B3 aluminum arsenide by optB86b-vdW (remark: without LO-TO splitting) => maximum zone-center phonon frequency (no LO-TO splitting) 351 cm-1; vs experiment: highest zone-centre phonon = 363 cm⁻¹ (zinc blende, Raman)